DFT results

the study of doping limits (r2SCAN, against HSE06's band edges) gives Ba2NbN3 (C2/c) a p-type doping limit relative to the valence band maximum of 0.79 eV, an n-type doping limit below the CBM of -0.46 eV and a larger of the n-type and p-type doping limits of 0.79 eV.
DFT-r2SCAN gives Cs2LiAg3F12 (R-3) a net magnetic moment μ of 0.00 μ_B/atom.
DFT-r2SCAN gives Hg3Cd2Se2TeS2 (#6) (P = 4.5 GPa) a V/N of 26.4 A^3/atom.
DFT (LDA) predicts that TiZr3Se8 (#215) has a calculated energy band gap of 0.22 eV.
MACE-MPA-0+D3(BJ) (machine-learned potential) gives Ga2PAs (#156) (+1.12% shear deformation between [11-20] and [1-100]) a lowest zone-center optical phonon frequency (negative if imaginary) of 40.74 cm^-1.
r2SCAN+D3(BJ) gives substitutional Bi on the S site (Bi_S) (site 4 of 4) in 6R-TaS2 (substituted fraction x = 1/16) a substitution energy E_sub of 2.37 eV.
r2SCAN+SOC gives RuRhCaO6 (#163) a MAE density of -1.60 MJ/m³ and a magnetocrystalline energy of -0.57 meV per magnetic atom.
r2SCAN+rVV10 and r2SCAN gives MgRbCl3 (#194) an electron Fröhlich coupling constant of 3.68, a binding energy of the electron polaron of 97 meV, a conduction-band polaron mass of 0.86 m_0, an α_h of 7.43 and an averaged LO-phonon energy E_LO of 25 meV.
DFT-HSE06 predicts that CaBr2·2H2O (#12) has a calculated direct gap E_g^dir of 5.93 eV and a bandgap calculated with spin–orbit coupling (SOC) of 5.85 eV.
DFT-r2SCAN gives SrBe3O4 (P-62c) (at 600 K) a 3rd-order/2nd-order force ratio in percent for thermal displacements with classical statistics of 19, a percent 4-phonon contribution to τ⁻¹ of heat-carrying phonons of 13 and a percentage of κ_lat carried by phonon coherences of 15.
r2SCAN+U+rVV10 gives MoSCl3 (C2/c) a Θ_CW of -1160 K.
DFT-r2SCAN gives KZnAsO4 (I-4) a ρ_calc of 3.38 g/cm³, a formation energy with respect to competing phases of 47 meV/atom and a cohesive energy of 4.06 eV atom⁻¹.
PET-MAD-S 1.6 (machine-learned potential) gives TiMoSiGe3 (#5) a bulk elastic modulus of 148 GPa.
DFT-r2SCAN gives PdSe2 (#60) a mean atoms-in-molecules (AIM) charge on Pd of 0.21 e and a mean atoms-in-molecules (AIM) charge on Se of -0.11 e.
DFT-r2SCAN predicts that Be in place of Ge or Si at the interface of Si on Si0.75Ge0.25(001) (1.66×10¹⁴ per cm²) (remark: the alloy is an ordered stand-in) has a ΔE (substituting for Si in bulk Si0.75Ge0.25, relative to the main interface site) of 0.00 eV, a ΔE (substituting for Ge in bulk Si0.75Ge0.25, relative to the main interface site) of 0.04 eV, a relative energy (Si-site substitution in the 6th Si0.75Ge0.25 atomic layer vs. main interfacial site) of -0.02 eV, a ΔE vs. main interface site (Ge site, 3rd atomic layer of Si0.75Ge0.25) of 0.08 eV, a ΔE vs. main interface site (Si site, 3rd atomic layer of Si0.75Ge0.25) of 0.00 eV and a ΔE (substituting for Si in Si0.75Ge0.25 atomic layer 2, relative to the main interface site) of 0.02 eV.
r2SCAN on a learned potential's paths predicts that S migration by the vacancy mechanism in Zn3BeS4 (I-42m) (charge: -2, path: the easiest) has an activation energy for migration of 1.71 eV.
DFT-r2SCAN predicts that Ga3IrEu2 (#194) has a maximum integrated spin magnetization within an atomic sphere of 6.78 Bohr magnetons and a min E(other magnetic orders) − min E(altermagnetic orders) of -1.9 meV per magnetic atom.
r2SCAN+rVV10 predicts that cubic Fe (111) deposited on cubic C (111), coincidence cell 4 has a minimum interfacial distance of 1.92 angstrom.
DFT-r2SCAN predicts that Au2Ho (#139) has a V/N of 20.4 A^3/atom. Experimentally, it has a volume of 20.15 Å³/atom (diffraction).
r2SCAN+rVV10 with HSE06 band edges gives a Sr-site vacancy (V_Sr) in LaSrSbTe (#160) a FWHM at 300 K of the luminescence from hole capture by a centre of charge +1 of 0.29 eV.
vdW-DF3-opt2 gives CrF2 (#14) a spin moment of chromium of 3.03 Bohr magnetons. Measurements on CrF2 (P21/c) find an ordered moment of 4 μB (distorted rutile, for Cr).
r2SCAN+rVV10 predicts that Fd-3m C(111) on P63mc ZnO(0001)A has a minimum interfacial distance of 1.35 angstrom.
DFT-r2SCAN predicts that Ir4MgCa2Ge3 (#115) has a perceptual lightness L* of 78, a CIELAB a* of 0.00, a CIELAB b* of 1 and a chroma C* of 1.
DFT-r2SCAN gives Au2Cu8Ni (#12) an interband ε_2 at 0.5 eV of 50, an interband ε_2 at 0.75 eV of 19, an interband ε_2 at 1 eV of 20, an interband ε_2 at 1.25 eV of 20, an interband ε_2 at 1.5 eV of 15 and an interband ε_2 at 2 eV of 12.
DFT-r2SCAN predicts that TiZrN2 (#123) (at 300 kelvin) has a median phonon MFP for thermal transport of 73 nm, a median phonon group velocity (heat-carrying modes) of 4.4 km s⁻¹ and a median τ of heat-carrying phonons of 16 ps.
DFT-r2SCAN gives Zn3Pd4Zr2 (#12) a 400–700 nm absorption cross section per volume of a sphere in water in the small-particle limit of 14 μm²/μm³ and a 700–1350 nm absorption cross section per volume of a sphere in water in the small-particle limit of 4.5 μm²/μm³.
DFT-r2SCAN predicts that Al2AuAgO4 (#187) (uniaxial [0001] strain of +3%) has a mean transverse strain ε_trans of -0.519 %.
r2SCAN+SOC predicts that Sc(HPO4)(H2PO4)·H2O (#14) has an energy separation of the spin-split valence bands of 0.00 meV, a valence-band spin-splitting coefficient α of 0.00 eV Å, a CB spin splitting of 0.00 meV and a conduction band spin splitting parameter α_c of 0.00 eV Å.
r2SCAN+U predicts that C-type FeP3O9 has an elastic stiffness C46 of 0.8 GPa.
DFT-HSE06 gives a Tl antisite on the Li site (Tl_Li) in TlLi5O4 (#137) (at (0.12, 0.88, 0.25), Wyckoff 8f) (remark: further charges may be stable) a (2+/+) defect level above the top of the valence band of 2.22 eV, a (2+/+) defect level below the bottom of the conduction band of 1.09 eV, a (+/0) defect level above the top of the valence band of 2.40 eV and a (+/0) defect level below the bottom of the conduction band of 0.90 eV.
DFT-r2SCAN gives Al2Hf4CB (#164) an average DOS within approximately ±0.2 eV of the Fermi level of 0.409 states/eV per atom.
r2SCAN+rVV10 shifted to the HSE06 gap gives HgSr2SbAs (#36) a calculated offset of the absorption onset above the band gap of 0.08 eV, an α at 589 nm (direct transitions only) of 14 per μm and a η_max of an ideal 0.5 μm thick solar cell (direct transitions only) of 12.0 %.